Calculated properties

| crystal | space group | system | theory | result | expt. |
|---|---|---|---|---|---|
| hexagonal Cs2SnGe3O9 | P6_3/m | - | r²SCAN | cell volume per atom 16.2 Å³/atom | volume 16.06 Å³/atom (diffraction) |
| rhombohedral Zr2IrZn16 | R3m | - | r²SCAN | average QTAIM charge of Zr 1.50 e; average QTAIM charge of Ir -1.27 e; average QTAIM charge of Zn -0.11 e | - |
| full-Heusler Ru2TiSi | - | - | MACE-MPA-0 (a learned potential that was trained on PBE), at its own relaxed structure and not DFT's | cell volume per atom 13.5 Å³/atom | - |
| tetragonal TlCuMnS2 | I-4m2 | - | r²SCAN | average electron effective mass 0.39 m0 | - |
| La2Pt3Ga | Fmmm | - | r²SCAN | bare intraband plasma frequency ħω_p 2.95 eV; smallest eigenvalue of the unscreened plasma frequency tensor 2.50 eV; lowest volume plasmon energy E_p 12.18 eV; plasmonic FOM (−Re ε/Im ε) at 633 nm 0.04; total solar absorptance of an opaque surface 44 %; VLT (10 nm film) 34 % | - |
| cubic titanium(IV) carbide | - | dilute substitutional B on the C site (B_C) | r²SCAN | dissolution enthalpy under solute-saturated conditions 1.45 eV; solute relaxation volume 2.4 Å³ per solute atom; strongest impurity–vacancy binding energy (vacancy on a neighbouring site) 0.02 eV | - |
| trigonal HgBe3Se3Te | P3m1 | - | r²SCAN | cell volume per atom 21.8 Å³/atom | - |
| rhombohedral Hg7S2Se2Te3 | R3m | - | PET-OMat-S (machine-learned potential) | lowest zone-centre optic mode frequency (negative when imaginary) 12.86 1/cm | - |
| tetragonal Hf10NbAlSb4 | I422 | - | r²SCAN | cell volume per atom 21.2 Å³/atom | - |
| tetragonal AgAuIn4 | P4/mmm | - | PET-OMAD-S (machine-learned potential) | cell volume per atom 23.4 Å³/atom | - |
| cryolite-type sodium hexafluorogallate | - | - | r²SCAN | d_NN(Ga–F) 1.89 angstrom; d_NN(Na–F) 2.21 angstrom | - |
| tetragonal ordered Sn0.8Ge0.2Se | I4 | - | HSE06 + SOC | intrinsic Seebeck coefficient at room temperature with DOS scattering 13 μV/K; intrinsic Seebeck coefficient at 600 K with DOS scattering -21 μV/K; intrinsic Seebeck coefficient at 900 K with DOS scattering -26 μV/K | - |
| tetragonal Zr2PdSi2 | P4/mbm | - | PET-OMat-S (machine-learned potential) | second-order elastic constant C44 113.2 GPa; ν_H 0.266; polycrystalline longitudinal sound velocity 6.064 km/s; transverse acoustic velocity v_T in polycrystalline form 3.424 km/s; Debye temperature derived from elastic moduli 440.1 K | - |
| rhombohedral ordered Cd0.4Zn0.6S0.2Se0.8 | R3m | - | r²SCAN | direction-averaged hole mass m_h (harmonic mean) 0.371 m0 | - |
| monoclinic Ag4CuCl8 | C2/m | - | r2SCAN+rVV10 | μ_0M 0.002 T; Fermi-level spin polarization -55 % | - |
| HfTa4C3N | Cm | - | LDA (VWN) | electronic density of states near the Fermi level (within about 0.2 eV) 0.435 states/eV per atom | - |